Computed values

NaBH4 in #160 by r2SCAN meta-GGA => volume 10 Å³/atom
NbTa2 in P-3m1 by DFT (PBEsol) => volume 18 Å³/atom
YGaN2 in #156 by SevenNet-l3i5 (machine-learned potential) => volume 15 Å³/atom
BaTb2O4 in #62 by r2SCAN meta-GGA => volume 16 Å³/atom
LiScS2 in #166, at 8 GPa by optB88-vdW => volume 16 Å³/atom
Y2CdTe4 in #62 by r2SCAN+rVV10 => volume 35 Å³/atom
YbRh6P4 in P-6m2 by r2SCAN meta-GGA => volume 14 Å³/atom
Li4SmPb2 in #74 by r2SCAN meta-GGA => volume 23 Å³/atom
CsInBr3 in #225 by r2SCAN+rVV10 => volume 37 Å³/atom
In5BN6 in P3m1 by SevenNet-0 (machine-learned potential) => volume 15 Å³/atom
LiNi3H4 in #221 by PET-OMAD-S (machine-learned potential) => volume 6 Å³/atom
spinel ZnGa2O4 in #227 by PET-OMAD-S (machine-learned potential) => volume 10 Å³/atom
V5F12 in #143 by r2SCAN+U => volume 13 Å³/atom
Ti7Rh9 in C2/m by r2SCAN meta-GGA => volume 15 Å³/atom
C54 NbSi2 by r2SCAN+rVV10 => volume 15 Å³/atom [measured: NbSi2 (P6222): volume = 14.60 Å³/atom (diffraction)]
BaMg2F6 in #225 by HSE06 hybrid DFT => volume 14 Å³/atom
shandite-type Ni3Sn2S2 in R-3m, -1.2% uniaxial strain along [0001] by r2SCAN meta-GGA => volume 16 Å³/atom [measured: unstrained Ni3Sn2S2 (R-3m): volume = 16.19 Å³/atom (diffraction)]
Tl2SnCl6 in #225 by r2SCAN+rVV10 => volume 27 Å³/atom [measured: volume = 27.53 Å³/atom (diffraction)]
YPt3Ge in #99 by r2SCAN meta-GGA => volume 19 Å³/atom
cubic Li3Sb by r2SCAN meta-GGA => volume 17 Å³/atom [measured: volume = 17.75 Å³/atom (diffraction)]
alpha-Sn, at 4 GPa by DFT (PBE) => volume 34 Å³/atom [measured: Sn (Fd-3m) at ambient pressure: volume = 34.19 Å³/atom (diffraction)]
Cs4Mo3O10(OH)2 in #2 by r2SCAN meta-GGA => volume 20 Å³/atom
RuIrCuAl in P4mm by DFT (PBE) => volume 13 Å³/atom
pyroxene-type BiGaO3 by DFT (PBE) => volume 15 Å³/atom